Computed values

We ran rSCAN on LaAl2Sb2 in P-3m1 and found that its N(E) within ~0.2 eV of EF is 0.595 states/eV per atom.

We ran LDA on NbC (niobium(IV) carbide) in Pm-3m, cubic (using the NbO cell parameters) and found that its N(E) within ~0.2 eV of EF is 0.852 states/eV per atom.

We ran GGA-PBEsol on the (110) facet of B2 TiRu in Pm-3m, cubic (film 10.8 angstroms in thickness) and found that its N(E) within ~0.2 eV of EF is 0.677 states/eV per atom.

We ran WC on hexagonal close-packed zinc metal and found that its N(E) within ~0.2 eV of EF is 0.184 states/eV per atom and its average band velocity magnitude at EF is 14.94 10⁵ m/s.

When TiTa2NbN4 in I-4m2 (on the lattice of TiTa2NbC4) is calculated with GGA-PBE, the N(E) within ~0.2 eV of EF is 0.483 states/eV per atom.

We ran GGA-PBEsol on VWCP in R3m and found that its N(E) within ~0.2 eV of EF is 0.507 states/eV per atom, its average band velocity magnitude at EF is 3.520 10⁵ m/s, its isotropic shear modulus μ (Hill approximation) is 111.9 GPa, its Young's modulus (Voigt–Reuss–Hill average) is 290.9 GPa, its elastic constant C11 is 395.3 GPa and its elastic constant C12 is 129.7 GPa.

When hcp yttrium in P63/mmc, hexagonal (at 1.5 gigapascals) is calculated with GGA-PBEsol, the N(E) within ~0.2 eV of EF is 1.915 states/eV per atom, the average band velocity magnitude at EF is 2.664 10⁵ m/s, the intraband plasma frequency ωp (isotropic average) is 4.307 eV, the bare in-plane plasma frequency ωp,ab is 3.636 eV, the bare c-axis plasma frequency ωp,c is 5.404 eV and the ⟨ρλ⟩ (orientational average) is 9.288 10⁻¹⁶ Ω m².

We ran GGA-PBEsol on Ag3Ir in P-6m2, hexagonal and found that its N(E) within ~0.2 eV of EF is 0.681 states/eV per atom, its average band velocity magnitude at EF is 4.867 10⁵ m/s, its intraband plasma frequency ωp (isotropic average) is 6.993 eV, its bare in-plane plasma frequency ωp,ab is 7.579 eV, its bare c-axis plasma frequency ωp,c is 5.641 eV and its ⟨ρλ⟩ (orientational average) is 8.490 10⁻¹⁶ Ω m².

When YAuSn in P63mc, hexagonal is calculated with LDA, the N(E) within ~0.2 eV of EF is 0.142 states/eV per atom.

When ScAu4 in I4/m is calculated with GGA-PBEsol, the N(E) within ~0.2 eV of EF is 0.275 states/eV per atom, the isotropic shear modulus μ (Hill approximation) is 50.50 GPa, the Young's modulus (Voigt–Reuss–Hill average) is 136.8 GPa, the elastic constant C11 is 202.8 GPa, the elastic constant C12 is 130.8 GPa and the elastic constant C13 is 136.1 GPa.

We ran LDA on NbO (niobium(II) oxide) in Pm-3m, cubic and found that its N(E) within ~0.2 eV of EF is 0.381 states/eV per atom.

We ran GGA-PBE on 3R-calcium disilicide in R-3m, rhombohedral (+2.4% [1-100] uniaxial strain, lateral dimensions fixed) and found that its N(E) within ~0.2 eV of EF is 0.235 states/eV per atom, its average band velocity magnitude at EF is 4.124 10⁵ m/s, its intraband plasma frequency ωp (isotropic average) is 2.484 eV and its ⟨ρλ⟩ (orientational average) is 39.12 10⁻¹⁶ Ω m².

When Se in Pm-3m (started as R-3m) is calculated with LDA, the N(E) within ~0.2 eV of EF is 0.468 states/eV per atom, the average band velocity magnitude at EF is 16.64 10⁵ m/s and the energy difference ΔE with respect to the Pm-3m phase is 0.00 meV atom⁻¹.

We ran LDA on TiZrTe4 in P2/m (-2.4% uniaxial strain along [010]) (remark: doubtful) and found that its N(E) within ~0.2 eV of EF is 0.375 states/eV per atom.

When L12 ScGa3 (-2.25% (111) biaxial strain, out-of-plane dimension fixed) is calculated with GGA-PBEsol, the N(E) within ~0.2 eV of EF is 0.414 states/eV per atom, the intraband plasma frequency ωp (isotropic average) is 6.852 eV, the bare in-plane plasma frequency ωp,ab is 6.775 eV, the bare c-axis plasma frequency ωp,c is 7.004 eV, the ⟨ρλ⟩ (orientational average) is 9.620 10⁻¹⁶ Ω m² and the ab-plane ρ × λ is 9.946 10⁻¹⁶ Ω m².

We ran WC on CoGa3 in P4/mmm, tetragonal (using the CoAl3 cell parameters) and found that its N(E) within ~0.2 eV of EF is 0.508 states/eV per atom and its average band velocity magnitude at EF is 6.057 10⁵ m/s.

When alpha-elemental tin in Fd-3m, cubic (+1% (001) biaxial strain, out-of-plane dimension fixed) is calculated with r²SCAN, the N(E) within ~0.2 eV of EF is 0.037 states/eV per atom, the E_strain is 2.105 meV atom⁻¹ and the avg. in-plane stress (+ = tension) is 0.921 GPa.

When NaTiS2 (sodium titanium disulfide) in R-3m, rhombohedral is calculated with AM05, the N(E) within ~0.2 eV of EF is 0.596 states/eV per atom and the average band velocity magnitude at EF is 3.219 10⁵ m/s.

When face-centered cubic iridium (under +5.4% shear between [001] and [110]) is calculated with RPBE, the N(E) within ~0.2 eV of EF is 1.002 states/eV per atom, the average band velocity magnitude at EF is 7.289 10⁵ m/s, the intraband plasma frequency ωp (isotropic average) is 10.30 eV, the ⟨ρλ⟩ (orientational average) is 3.751 10⁻¹⁶ Ω m², the E_strain is 33.69 meV atom⁻¹ and the stress in shear is 12.96 GPa. Experiment gives Ir (Fm-3m) a product of resistivity and mean free path of 3.8 10⁻¹⁶ Ω m² (film, 295 K, by Fuchs' model, Fuchs-Sondheimer fit of resistivity against thickness).

We ran GGA-PBEsol on W2VN3 in P-6m2, hexagonal and found that its N(E) within ~0.2 eV of EF is 0.470 states/eV per atom, its isotropic shear modulus μ (Hill approximation) is 219.6 GPa, its Young's modulus (Voigt–Reuss–Hill average) is 553.3 GPa, its elastic constant C11 is 690.3 GPa, its elastic constant C12 is 182.4 GPa and its elastic constant C13 is 228.6 GPa.

We ran GGA-PBE on HfNbC2 in P-3m1, trigonal and found that its N(E) within ~0.2 eV of EF is 0.338 states/eV per atom, its average band velocity magnitude at EF is 5.247 10⁵ m/s, its intraband plasma frequency ωp (isotropic average) is 4.540 eV, its bare in-plane plasma frequency ωp,ab is 4.816 eV, its bare c-axis plasma frequency ωp,c is 3.930 eV and its ⟨ρλ⟩ (orientational average) is 13.33 10⁻¹⁶ Ω m².

We ran GGA-PBEsol on TaRu2Ga in Fm-3m, cubic (using the TaNi2Ga cell parameters) and found that its N(E) within ~0.2 eV of EF is 0.050 states/eV per atom.

When the (110) facet of TiCo2Al in P4/mmm, tetragonal (film 4.1 angstroms in thickness) is calculated with GGA-PBEsol, the N(E) within ~0.2 eV of EF is 0.892 states/eV per atom.

We ran r²SCAN on the (110) facet of B2 ruthenium monoaluminide (film 6.4 angstroms in thickness) and found that its N(E) within ~0.2 eV of EF is 0.874 states/eV per atom.

When TiIrAl2 in I-4m2 (on the lattice of TiAgAl2) is calculated with r²SCAN, the N(E) within ~0.2 eV of EF is 0.543 states/eV per atom, the average band velocity magnitude at EF is 3.935 10⁵ m/s, the intraband plasma frequency ωp (isotropic average) is 4.082 eV, the bare in-plane plasma frequency ωp,ab is 3.092 eV, the bare c-axis plasma frequency ωp,c is 5.557 eV and the ⟨ρλ⟩ (orientational average) is 13.94 10⁻¹⁶ Ω m².

We ran r²SCAN on HfMoN2 in P-6m2, hexagonal and found that its N(E) within ~0.2 eV of EF is 0.552 states/eV per atom, its average band velocity magnitude at EF is 2.694 10⁵ m/s, its intraband plasma frequency ωp (isotropic average) is 3.637 eV, its bare in-plane plasma frequency ωp,ab is 3.851 eV, its bare c-axis plasma frequency ωp,c is 3.165 eV and its ⟨ρλ⟩ (orientational average) is 11.59 10⁻¹⁶ Ω m².

When Ta2MoN3 in P-6, hexagonal is calculated with GGA-PBEsol, the N(E) within ~0.2 eV of EF is 0.419 states/eV per atom, the isotropic shear modulus μ (Hill approximation) is 140.5 GPa, the Young's modulus (Voigt–Reuss–Hill average) is 367.5 GPa, the elastic constant C11 is 474.9 GPa, the elastic constant C12 is 259.3 GPa and the elastic constant C13 is 199.4 GPa.

When the (110) facet of TiNbSi4 in F222, orthorhombic (film 6.2 angstroms in thickness) is calculated with r²SCAN, the N(E) within ~0.2 eV of EF is 0.548 states/eV per atom.

We ran GGA-PBE on antiperovskite Sc3InN and found that its N(E) within ~0.2 eV of EF is 0.494 states/eV per atom.

When Heusler LuNi2Sn in Fm-3m is calculated with MS2, the N(E) within ~0.2 eV of EF is 0.632 states/eV per atom and the average band velocity magnitude at EF is 3.975 10⁵ m/s.

We ran r²SCAN on LiMg2Pt in Fm-3m, cubic and found that its N(E) within ~0.2 eV of EF is 0.348 states/eV per atom and its average band velocity magnitude at EF is 8.587 10⁵ m/s.

We ran GGA-PBEsol on D022 titanium trialuminide (at 6 gigapascals) and found that its N(E) within ~0.2 eV of EF is 0.413 states/eV per atom, its average band velocity magnitude at EF is 4.741 10⁵ m/s, its intraband plasma frequency ωp (isotropic average) is 4.343 eV, its bare in-plane plasma frequency ωp,ab is 4.463 eV, its bare c-axis plasma frequency ωp,c is 4.095 eV and its ⟨ρλ⟩ (orientational average) is 14.01 10⁻¹⁶ Ω m².